First-principles data

formula; symmetry; case; functional; remark; result; measured
Sr2LaSe3; P-3m1; -; r²SCAN+rVV10; -; "ħω_p (intraband, unscreened) 2.79 eV; unscreened plasma energy (minimum over polarisation directions) 1.28 eV; lowest plasmon energy 1.37 eV; onset of interband transitions 0.71 eV; energy width of the transparent range above the plasmon 0.15 eV; solar absorptivity of the opaque material 72 %"; -
La11Ni4Ge6; C2/m; -; DFT (r2SCAN); -; "ħω_p (intraband, unscreened) 1.27 eV; unscreened plasma energy (minimum over polarisation directions) 0.84 eV; lowest plasmon energy 13.08 eV; solar absorptivity of the opaque material 48 %; visible light transmittance of a 10 nm film 26 %; hyperbolic bandwidth 0.00 eV"; -
FeRh5Cu2; I4/mmm; -; DFT (r2SCAN); -; N(E_F) 0.93 per eV per atom; -
Sr2Mg15Ag2; R-3m; -; DFT (r2SCAN); -; formation enthalpy -0.04 eV atom⁻¹; -
AgF2; Pbcn; -; r²SCAN+rVV10; -; "E_above_hull 47 meV per atom; cohesion energy 2.94 eV atom⁻¹; mass per unit volume 6.25 g/cm3"; AgF2 (Pbca): density 5.942 g/cm³ (293 K)
RbYGeSe3; P21/m; neutral vacant rubidium site, Rb-rich; r²SCAN+rVV10; -; unrelaxed formation energy E_f 3.35 eV; -
CH4LiO3P; P21/c; -; r²SCAN+rVV10; -; "E_above_hull 27 meV per atom; cohesion energy 4.43 eV atom⁻¹; mass per unit volume 1.75 g/cm3"; -
C2H10MgN8O4; P21/c; -; r²SCAN+rVV10; -; "B/G 2.64; P-wave velocity V_P 5.08 km s⁻¹; speed of sound (transverse waves) 2.55 km s⁻¹; average acoustic velocity 2.86 km s⁻¹; T_Debye 412 K; minimum phonon thermal conductivity 1.3 W m⁻¹ K⁻¹"; -
LiTlHPO3; C2; sulfur on the oxygen site, site 4c at 0.15 0.56 0.59, in equilibrium with the phases into which the crystal would decompose; r²SCAN+rVV10 with HSE06 band edges; further charges may be stable; formation energy ΔE_f with the Fermi level at the center of the bandgap 0.83 eV; -
2H-WS2; -; oxygen-oxygen pair (O_{S}–O_{S}); hybrid DFT (HSE06); shallow levels aren't counted; only thermodynamically stable charge state 0 e; -
Y3Si2; P4/mbm; -; hybrid DFT (HSE06); -; frequency of the lowest Γ-point optical mode (negative values denote imaginary frequencies) 87.70 cm⁻¹; -
ScZr3Cu4; I4/mmm; I4/mmm order with 50% unlike pairs; DFT-PBEsol; -; average volume per atom 16.7 A^3/atom; -
Ti2Nb8Mo; C2/m; -; DFT (r2SCAN); -; "EFG V_zz (Ti) -0.47 ×10²¹ V/m²; η_Q(Ti) 0.32; modulus of the titanium nuclear quadrupole coupling e²Qq/h 2.81 MHz; highest zero-field quadrupole resonance frequency of the Ti nuclei 0.596 MHz; EFG V_zz (Mo) 2.28 ×10²¹ V/m²; η_Q(Mo) 0.73"; -
LaNi3Rh2; P6/mmm; -; DFT (r2SCAN); -; "largest atom-resolved magnetic moment 0.71 Bohr magnetons; magnetization 0.37 T; magnitude of the spin polarization at the Fermi level 40 %; energy of the lowest non-ferromagnetic order relative to the ferromagnetic state 21 meV per magnetic atom"; -
TiPd4Sn; C2/m; -; DFT (r2SCAN); -; average volume per atom 15.7 A^3/atom; -
TlCuSe2; I-42d; -; DFT (r2SCAN); -; magnetization M 0.00 μB per atom; -
FeCo6Ni2; -; (001) film, about 10 Å thick (on the ordered crystal's own axes), with Pd for the outermost Co; DFT (r2SCAN); -; magnetization M 1.37 μB per atom; -
Sr4MgFe3O12; Im-3m; -; r²SCAN+U; -; compression modulus 141 GPa; -
LiZnSb; F-43m; -; DFT (r2SCAN); -; "single-axis rms displacement u_rms (Li, 298 K) 0.149 Å; single-axis rms displacement u_rms (Zn, 298 K) 0.117 Å; single-axis rms displacement u_rms (Sb, 298 K) 0.101 Å"; -
YAgSi2; Cmcm; -; DFT (r2SCAN); -; "EFG V_zz (Y) -0.82 ×10²¹ V/m²; η_Q(Y) 0.36; EFG V_zz (Ag) -2.75 ×10²¹ V/m²; η_Q(Ag) 0.47"; -
RbTlNiCl6; P312; -; r²SCAN+U+rVV10; -; m_h* (ab plane) 5.4 m₀; -
Co2Si; Fm-3m; -1% biaxial strain in the (001) plane; DFT-PBEsol; -; average volume per atom 11.7 A^3/atom; unstrained Co2Si (Pnma): volume 10.89 Å³/atom (diffraction)
CaSn5; Immm; -; DFT (r2SCAN); -; "reflectivity at 450 nm 77 %; reflectivity at 550 nm 75 %; reflectivity at 633 nm 78 %; reflectivity at 650 nm 79 %"; -
Ru2ZnO6; P42/mnm; iridium on the ruthenium site, 1 in 8; vdW-DF2; doubtful: the average over energy may be far from the value at the Fermi level itself, and can even change the other way; density of states within about 0.4 eV of the Fermi energy 0.592 states/eV per atom; -